DFT results

We ran HSE on BaThBi2 [Fm-3m] and found that its calculated energy band gap is 0.00 eV.

We ran r²SCAN on Pb<sub>3</sub>SnPo<sub>4</sub> [#221] and found that its calculated energy band gap is 0.00 eV.

When Sn<sub>3</sub>PbSe<sub>4</sub> [#221] is calculated with GGA-PBE, the calculated energy band gap is 0.00 eV.

When rhombohedral KNbO3 [R3m] is calculated with GGA-PBE, the calculated energy band gap is 2.15 eV.

When KTl<sub>3</sub>UO<sub>5</sub> [#8] is calculated with r²SCAN, the calculated energy band gap is 1.62 eV.

We ran HSE on Hg3Te2S [C2] and found that its calculated energy band gap is 1.15 eV.

We ran LAK on zinc-blende AlAs [F-43m] (+4.5% uniaxial strain along [001], other dimensions held) and found that its calculated energy band gap is 2.08 eV. Experiment gives unstrained AlAs (zincblende, F-43m) a band gap of 2.13 eV (300 K).

We ran PBE0 on HgMgSeTe [#25] and found that its calculated energy band gap is 1.90 eV.

We ran HSE06@PBE on zinc-blende ZnSe [#216] (under uniaxial strain of -2.4% in the [001] direction) and found that its calculated energy band gap is 2.33 eV. Measurements on unstrained ZnSe (sphalerite, F-43m) find a band gap of 2.58 eV (at Γ).

We ran HSE06@PBE on Y<sub>6</sub>TeO<sub>12</sub> [#148] and found that its calculated energy band gap is 4.27 eV.

We ran HSE on Ca2AsH [P4/nmm] and found that its calculated energy band gap is 1.47 eV.

We ran HSE on Mg<sub>2</sub>TaN<sub>3</sub> [#15] and found that its calculated energy band gap is 2.69 eV.

We ran GFN1-xTB (tight binding) on TaWMo<sub>2</sub>Se<sub>8</sub> [#156] ((0001) plane strained biaxially by +2%) and found that its calculated energy band gap is 0.00 eV.

When Hg<sub>2</sub>UO<sub>4</sub> [#65] is calculated with HSE, the calculated energy band gap is 3.02 eV.

We ran r²SCAN on Nb<sub>2</sub>RuB<sub>2</sub> [#128] and found that its calculated energy band gap is 0.00 eV.

We ran GGA-PBEsol on rock-salt lead monoselenide (at 4 GPa) and found that its calculated energy band gap is 0.00 eV. In experiments on PbSe (Fm-3m) at ambient pressure, the band gap is 0.27 eV (powder, diffuse reflectance).

We ran GW (G0W0@PBE) on ordered Mg<sub>0.5</sub>Zn<sub>0.5</sub>Se [#156] and found that its calculated energy band gap is 2.88 eV.

When iodine(I) bromide [#63] is calculated with G0W0 with spin-orbit coupling, the calculated energy band gap is 2.89 eV.

We ran GLLB-SC on an ultrathin sheet of 1T-hafnium(IV) sulfide [#164] (thickness of 3 layers) and found that its calculated energy band gap is 2.17 eV. Experiment gives bulk HfS2 (1T, CdI2-type, P-3m1) a band gap of 1.99 eV (300 K, optical absorption).

When LaBi<sub>2</sub>O<sub>4</sub>I [#123] is calculated with HSE, the calculated energy band gap is 2.09 eV.

We ran G0W0 with spin-orbit coupling on BeHI [#36] and found that its calculated energy band gap is 5.98 eV.

We ran HSE on defect chalcopyrite zinc gallium sulfide and found that its calculated energy band gap is 3.46 eV.

We ran HSE on CsVF6 [R-3] and found that its calculated energy band gap is 5.18 eV.

When NaP<sub>2</sub>BiSe<sub>6</sub> [#4] ((001) plane strained biaxially by -1%) is calculated with HSE06@PBE (remark: doubtful: the k-points may have missed a band edge, or a crossing of bands), the calculated energy band gap is 2.54 eV.

We ran r²SCAN on the (110) surface of ZrGeTe4 [Cmc21] (7.7 Å film) and found that its calculated energy band gap is 0.74 eV. When bulk ZrGeTe4 (Cmc21) is measured, the band gap is 0.5 eV (photoresponse onset).

When LiAc2Rh3 [R-3m] is calculated with r²SCAN, the calculated energy band gap is 0.00 eV.

When tungsten(V) oxytrichloride [#71] is calculated with HSE, the calculated energy band gap is 1.16 eV.

We ran HSE on SrZn<sub>2</sub>O<sub>3</sub> [#71] and found that its calculated energy band gap is 2.99 eV.

When CsCl-type RuSi [Pm-3m] is calculated with vdW-DF-cx, the calculated energy band gap is 0.00 eV. In experiments on RuSi (P213), the band gap is 0.31 eV (activated resistivity).

We ran HSE06@PBE on bismuth oxyselenide [#139] ((001) plane strained biaxially by +2.25%) and found that its calculated energy band gap is 0.89 eV.

When Fe<sub>2</sub>GaB<sub>2</sub> [#65] is calculated with r²SCAN, the calculated energy band gap is 0.00 eV.

We ran r²SCAN on SrMgTiO4 [Pnma] and found that its calculated energy band gap is 2.60 eV.